Computed values

Formula, Symmetry, Case, Functional, Remark, Result, observed
HfZr6Zn5, No. 71, -, r2SCAN, -, reflectivity at 450 nm 51 %; reflectivity at 550 nm 54 %; reflectivity at 633 nm 56 %; reflectivity at 650 nm 57 %, -
"Hg0.4375Cd0.5625Se0.875Te0.125/HgxCd1−xSe (x = 0.6875) heterojunction, (001) orientation, at the in-plane lattice constant of Hg0.6875Cd0.3125Se", -, -, HSE06+SOC, -, electron barrier from Hg0.4375Cd0.5625Se0.875Te0.125 into Hg0.6875Cd0.3125Se -0.325 eV; hole barrier from Hg0.4375Cd0.5625Se0.875Te0.125 into Hg0.6875Cd0.3125Se 0.017 eV; calculated band gap of Hg0.4375Cd0.5625Se0.875Te0.125 0.507 eV; calculated band gap of Hg0.6875Cd0.3125Se 0.199 eV, -
Rb2HgMnBr6, No. 12, -, r²SCAN+U+rVV10, -, magnitude of the Mn quadrupole coupling constant 2.36 MHz; highest pure quadrupole resonance frequency of manganese 0.699 MHz, -
Mn2SnSe4, No. 10, -, PBEsol+SOC, -, net magnetic moment μ 0.00 μB per atom, -
Y3Bi2Te, No. 164, -, r²SCAN+rVV10, -, DOS at E_F with SOC 0.31 per eV per atom, -
Sr5Ge3, No. 140, electron transport, r²SCAN+SOC, "The undoped crystal's own electrons and holes change the coefficient by 10 μV/K or more up to 10²⁰ per cm³ at 300 K, up to 10²¹ at 600 K and up to 10²¹ at 900 K, and the second set's often at heavier doping and lower temperature too. Those values, of which some even have their sign reversed, hang on the overlap, and on giving electrons and holes the same relaxation time. r2SCAN can close a real gap. HSE06 gives these bands no gap", 900 K Seebeck coefficient when doped to 1e+18 carriers per cubic centimeter -10 uV/K; 900 K Seebeck coefficient when doped to 1e+19 carriers per cubic centimeter -10 uV/K; 900 K Seebeck coefficient when doped to 1e+20 carriers per cubic centimeter -13 uV/K; 900 K Seebeck coefficient when doped to 1e+21 carriers per cubic centimeter -43 uV/K, -
LaRhGa3, No. 107, -, PET-OMAD-S (machine-learned potential), without LO-TO splitting, maximum zone-center phonon frequency (no LO-TO splitting) 237 cm-1, -
PbCeF6, No. 13, -, r2SCAN, -, Ce–F nearest-neighbor distance 2.19 angstrom; Pb–F nearest-neighbor distance 2.38 angstrom, -
Ba3Cu2Ga3, No. 12, -, r2SCAN, -, average volume per atom 28.6 A^3/atom, -
ScCuAuGa, F-43m, -, r2SCAN, -, average atomic basin volume of scandium from Bader analysis 10.3 Å^3; average atomic basin volume of copper from Bader analysis 15.5 Å^3; average atomic basin volume of gold from Bader analysis 23.2 Å^3; average atomic basin volume of gallium from Bader analysis 15.5 Å^3, -
SrRhNiGa2, I-4m2, "(100) surface, 6.2 Å film", r2SCAN, -, electronic density of states near the Fermi level (within about 0.2 eV) 0.524 states/eV per atom, -
Sr3BiP, No. 221, -, r²SCAN+rVV10, -, energy above the convex hull 116 meV per atom; cohesive energy 3.49 eV/atom; ρ_calc 4.44 g cm⁻³; heat of formation with spin-orbit effects included -1.091 eV/atom, -
InHOSe, No. 11, -, r2SCAN, -, VRH shear modulus G 14.53 GPa; VRH Young's modulus 39.01 GPa; Poisson's ratio ν_H in the Hill approximation 0.343; isotropic aggregate V_P 3.446 km s⁻¹; transverse elastic wave velocity in the polycrystal 1.686 km s⁻¹, -
SrAg3Al2, No. 191, +1.5% uniaxial strain along [0001], HSE06, -, electronic density of states near the Fermi level (within about 0.2 eV) 0.357 states/eV per atom; E(ε) − E(0) 1.961 meV per atom; uniaxial stress σ (positive in tension) 2.054 GPa, -
Ca4Hf4O11, No. 6, -, r2SCAN, signs depend on the cell's orientation, r31 Pockels coefficient 6.59 pm/V; r53 Pockels coefficient 5.15 pm/V; r11 Pockels coefficient 2.96 pm/V; r51 Pockels coefficient -2.20 pm/V; r13 Pockels coefficient -1.61 pm/V; r42 Pockels coefficient -1.39 pm/V, -
ZnGa2O4, Imma, "O vacancy, site 8h at 0 0.01 0.24, in the growth that favours it most", r²SCAN with HSE06 band edges, further charges may be stable, defect formation energy E^f for a mid-gap Fermi level 0.52 eV, -
Y3Ag2Zn7, No. 166, -, r2SCAN, -, resistivity–mean free path product along the worst axis 15.8 ×10⁻¹⁶ Ω m², -
ZnMnGa4S8, No. 5, at 300 K, r2SCAN, -, frequency at which the normalised accumulated lattice thermal conductivity for 100 nm crystallites reaches 50% 59 cm-1; frequency at which the normalised accumulated lattice thermal conductivity for 100 nm crystallites reaches 90% 97 cm-1, -
LiAlB8, Pmn21, -, r2SCAN, -, calculated VBM–CBM gap 0.00 eV, -
spinel MgIn2S4, -, -, r²SCAN+rVV10, -, average volume per atom 22.3 A^3/atom, volume = 21.80 Å³/atom (diffraction)
Cu2SnSiP4, I-4, -, r2SCAN, -, average volume per atom 19.3 A^3/atom, -
NiRh2Zn, P4/mmm, -, r2SCAN, -, V_zz at the Ni nucleus 0.83 ×10²¹ V/m²; η_Q(Ni) 0.00; magnitude of the Ni quadrupole coupling constant 3.27 MHz; highest pure quadrupole resonance frequency of nickel 1.63 MHz; V_zz at the Rh nucleus -3.10 ×10²¹ V/m²; η_Q(Rh) 0.83, -
CoPd8Zn2, No. 12, -, r2SCAN, -, "ω_p 3.88 eV; v_F,rms 3.79 ×10⁵ m/s; figure of merit ρ_0λ 15.8 ×10⁻¹⁶ Ω m²; plasma frequency along the direction where it is lowest 3.60 eV; maximum plasma frequency 4.37 eV; resistivity–mean free path product along the best axis 14.7 ×10⁻¹⁶ Ω m²", -
ZnB2O4, No. 15, -, HISS, -, bulk modulus B_0 112 GPa, -